Computed values

HSE06 predicts that a (001)-oriented surface of monoclinic lithium indium diphosphate (space group P2₁) (top layer half a layer of O, then PO, half a layer of O and O, from the bulk band edges) has a surface ionisation energy of 11.32 eV.
r²SCAN predicts that a (001)-oriented surface of α-cristobalite germanium oxide (top layer O, then Ge, from the bulk band edges) has a surface ionisation energy of 10.12 eV.
r2SCAN+rVV10 predicts that a (001)-oriented surface of monoclinic InGa₂AlO₆ (space group C2/c) (thickness t = 10.4 Å) has a surface ionisation energy of 6.91 eV.
r²SCAN gives the (010) surface of orthorhombic SrSnO3 (space group Pnma) (ending in SrO over O, from the bulk band edges) a surface ionisation energy of 4.42 eV. As measured, SrSnO3 (Pnma) has a surface ionisation energy of 7.923 eV (film, 11 nm, in situ UPS).